[r²SCAN] YZnSn₂ (space group P4/nmm, tetragonal): ρ_calc = 7.00 g/cc, energy relative to competing phases = 32 meV/atom, cohesive energy (E_coh) = 3.51 eV atom⁻¹, Fermi-level density of states = 0.39 per eV per atom
[r²SCAN+rVV10] CuInP2Se6 (space group P31c): E_f = -0.30 eV atom⁻¹
[r²SCAN] ThOs₂SiC (space group Cmcm, orthorhombic): ρ_calc = 13.59 g/cc, energy relative to competing phases = -52 meV/atom, cohesive energy (E_coh) = 7.48 eV atom⁻¹, Fermi-level density of states = 0.34 per eV per atom
[HSE03] indium monosulfide, freestanding sheet: E_vac − E_CBM = 4.21 eV
[r²SCAN+rVV10] CsPd₂Bi₂ (space group C2/m, monoclinic): magnetic moment = 0.00 Bohr magnetons per atom
[GGA-PBEsol] InAl2P2As (space group I-4m2) (remark: without LO-TO splitting): top zone-centre optical mode = 418 cm^-1
[GGA-PBE] NaCl-type tin selenide: average volume per atom = 27.6 A^3/atom; vs observed: volume 27.27 Å³/atom (diffraction)
[r²SCAN+rVV10] zirconium dibromide (space group R3m, rhombohedral): computed smallest direct gap = 1.51 eV